First-principles data

rhombohedral AuNi3Si6 (space group R-3m, rhombohedral), Au–Si exchange defect, charge: 0
functional: r2SCAN
formation energy of a pair of neighbouring anti-site defects: 1.44 eV

rhombohedral C12H36I4O6S6Zn (space group R-3, rhombohedral)
functional: r2SCAN+rVV10
H–C nearest-neighbor distance: 1.09 Å
O–S nearest-neighbor distance: 1.53 Å
Zn–O nearest-neighbor distance: 2.10 Å
distance between nearest iodine atoms: 2.91 Å
H–I nearest-neighbor distance: 2.97 Å

trigonal Cl6NaRbTe (space group P312, trigonal), [1-100] axis strained uniaxially by -3.6%
functional: r2SCAN+D3(BJ)
lowest Γ-point phonon frequency excluding acoustic modes (imaginary reported as negative): 11.64 1/cm
average high-frequency dielectric constant: 2.855
directionally averaged long-wavelength refractive index: 1.690

Fe2Pd (space group P-3m1), on the lattice of Fe2Ni
functional: PBEsol
net spin moment: 1.9 μ_B/atom

RbYZnCl6 (space group P-31c)
functional: r2SCAN+rVV10
E_above_hull: 45 meV per atom
cohesive energy per atom: 3.82 eV atom⁻¹
ρ: 2.78 g/cm³

alpha-AuSe (space group C2/m, monoclinic)
functional: r2SCAN+rVV10
reflectivity for light of wavelength 450 nm: 37 %
reflectivity for light of wavelength 550 nm: 40 %
reflectivity for light of wavelength 633 nm: 42 %
reflectivity for light of wavelength 650 nm: 44 %

FeGeOSe (space group P212121)
functional: r2SCAN
maximum local spin magnetic moment μ_spin within a sphere: 3.13 Bohr magnetons
avg. spin splitting (VBM − 1 eV to VBM): 0.074 eV
splitting between spin-up and spin-down bands averaged over the bottom 1 eV of empty states: 0.040 eV
ΔE (lowest non-altermagnetic order minus lowest altermagnetic order): 9.2 meV per magnetic atom

tetragonal ordered Ta0.5Nb2.5Ir (space group P-4m2, tetragonal)
functional: SevenNet-l3i5 (machine-learned potential)
lowest Γ-point phonon frequency excluding acoustic modes (imaginary reported as negative): 45.83 1/cm

orthorhombic Mn2S4Ti (space group Imma, orthorhombic)
functional: r2SCAN
plasma frequency ω_p: 1.11 eV
r.m.s. Fermi speed: 2.19 ×10⁵ m/s
resistivity–mean free path product (ρλ): 92.4 ×10⁻¹⁶ Ω m²
minimum plasma energy ħω_p: 0.77 eV
maximum plasma energy ħω_p: 1.45 eV
ρ_0λ along the best axis: 55.9 ×10⁻¹⁶ Ω m²

triclinic AlHNa2O9Si3 (space group P-1, triclinic)
functional: r2SCAN
E_above_hull: 0.0 meV per atom
cohesive energy per atom: 5.73 eV atom⁻¹
ρ: 2.53 g/cm³
experiment: density 2.53 g/cm³ (ussingite, calculated from X-ray cell)

trigonal CoCs2F6Li (space group P-3m1, trigonal)
functional: PBEsol
lowest Γ-point phonon frequency excluding acoustic modes (imaginary reported as negative): -67.51 1/cm

Hf3ZrS5Te3 (space group P3m1)
functional: r2SCAN+D3(BJ)
mean atomic volume: 25 Å3/atom

orthorhombic S4Sc6Si (space group Cmcm, orthorhombic)
functional: r2SCAN
imaginary dielectric function ε_2 (interband only) at 0.5 eV: 69
imaginary dielectric function ε_2 (interband only) at 0.75 eV: 37
imaginary dielectric function ε_2 (interband only) at 1 eV: 31
imaginary dielectric function ε_2 (interband only) at 1.25 eV: 25
imaginary dielectric function ε_2 (interband only) at 1.5 eV: 17
imaginary dielectric function ε_2 (interband only) at 2 eV: 7.7

monoclinic GeO2 (space group P21/c, monoclinic), at the lattice parameters of TiO2
functional: GW (G0W0 from r2SCAN)
calculated band gap: 3.4 eV
experiment: unstrained GeO2 (rutile, P42/mnm): band gap 4.68 eV (10 K, optical absorption)

Sr2CuO2Br2 (space group I4/mmm)
functional: r2SCAN
Néel temperature: 196 K
mean-field ordering temperature: 399 K
Curie–Weiss temperature: -269 K
magnon bandwidth: 461 meV
maximum magnon velocity: 150 km s⁻¹

ZrLaHfOx glass (Zr:La:Hf = 37:36:27)
functional: r2SCAN+rVV10
remark: a learned potential made the glass
specific heat capacity in the harmonic approximation at 500 K: 0.398 J/(g K)
specific heat capacity in the harmonic approximation at 600 K: 0.409 J/(g K)

tetragonal Ca4Ir2O4Sc3 (space group I4/mmm, tetragonal)
functional: r2SCAN
mean atomic volume: 15 Å3/atom

Ba2Sr3Ge3Si4 (space group P-62m)
functional: r2SCAN
Fermi-level density of states: 0.24 per eV per atom

SrCa3Zn2 (space group P4mm)
functional: r2SCAN
imaginary dielectric function ε_2 (interband only) at 0.5 eV: 60
imaginary dielectric function ε_2 (interband only) at 0.75 eV: 30
imaginary dielectric function ε_2 (interband only) at 1 eV: 18
imaginary dielectric function ε_2 (interband only) at 1.25 eV: 16
imaginary dielectric function ε_2 (interband only) at 1.5 eV: 16
imaginary dielectric function ε_2 (interband only) at 2 eV: 5.9

Hf3Pd2CuZn3 (space group P-62m)
functional: r2SCAN
CIELAB lightness: 80
a* (CIELAB colour): -3
CIE b*: 4
chroma C*: 5

monoclinic Na2Rb2Te4Th (space group C2/m, monoclinic)
functional: r2SCAN
r2SCAN band gap before spin-orbit correction: 1.86 eV

Rh4Co (space group C2/m), (100) surface, 11.4 Å film
functional: r2SCAN
net spin moment: 0.8 μ_B/atom

half-Heusler MgPtSb, (110) in-plane biaxial strain of -1%
functional: r2SCAN
ρ: 9.190 g/cm³
mean nearest-neighbour distance: 2.706 Å
shortest Sb–neighbor distance in the first coordination shell: 2.708 Å
longest Sb–neighbour distance in the first coordination sphere: 2.723 Å
out-of-plane strain ε_⊥ for the (110) orientation: 0.938 %

monoclinic As4HfNi4TiZr (space group Pm, monoclinic)
functional: r2SCAN
number of 3d electrons per nickel atom in filled states: 8.9
occupied Ni 3d band center relative to the Fermi level: -2.33 eV
number of 4s electrons per arsenic atom in filled states: 1.6
occupied As 4s band center relative to the Fermi level: -12.28 eV
number of 4p electrons per arsenic atom in filled states: 3.8
occupied As 4p band center relative to the Fermi level: -4.48 eV

berlinite (AlPO4) (space group P3121), interstitial H
functional: HSE06
(+1/-1) thermodynamic transition level above the valence band edge: 4.97 eV
(+1/-1) thermodynamic transition level below the conduction band edge: 2.74 eV

cubic NbPt3 (space group Pm-3m, cubic), at the lattice parameters of NbRh3
functional: HSE06
lowest Γ-point phonon frequency excluding acoustic modes (imaginary reported as negative): 135.7 1/cm

La2CuAl6Si4 (space group R-3m)
functional: r2SCAN
remark: metallic, and in good metals electrons carry most of the heat
B/G ratio: 1.58
P-wave velocity V_P: 6.35 km s⁻¹
shear wave velocity: 3.72 km s⁻¹
mean acoustic wave velocity: 4.13 km s⁻¹
Debye temperature θ_D: 450 K
κ_L,min: 1.0 W/(m K)

scandium antimonide (100)/lutetium monosulfide (100) interface
functional: r2SCAN+rVV10
work of interfacial separation: 0.95 J/m²
shortest interatomic distance across the interface: 3.01 Å
V_CPD: 1.91 eV

Mg3STe2 (space group P-3m1), +2% biaxial strain in the (10-10) plane, other dimensions held
functional: PBEsol
lowest Γ-point phonon frequency excluding acoustic modes (imaginary reported as negative): 59.15 1/cm

rhombohedral AsGa4NP2 (space group R3m, rhombohedral)
functional: PET-OMat-S (machine-learned potential)
lowest Γ-point phonon frequency excluding acoustic modes (imaginary reported as negative): 54.90 1/cm

Ba3GeO5 (space group P-43m)
functional: MS2
enthalpy of formation: -2.5 eV atom⁻¹

rhombohedral CoF6Pt(10-10) slab (space group R-3, rhombohedral), t_film = 4.3 Å
functional: r2SCAN+rVV10
remark: doubtful: it includes the strain energy of another functional's geometry
γ_surf: 0.8 J/m²